1. Ag3AsSe3 (R3c), -0.75% biaxial strain in the (0001) plane: PET-MAD-S 1.6 (machine-learned potential) cell volume per atom 23.9 A^3/atom; vs experiment: unstrained Ag3AsSe3 (R3c): volume = 23.06 Å³/atom (diffraction)
2. AuTi4N2S (P-6m2): DFT (r2SCAN) cell volume per atom 12.7 A^3/atom
3. Th2Ge3Sb (Amm2): DFT (r2SCAN) cell volume per atom 24.7 A^3/atom
4. Mo2CH (P-3m1): DFT (r2SCAN) cell volume per atom 9.7 A^3/atom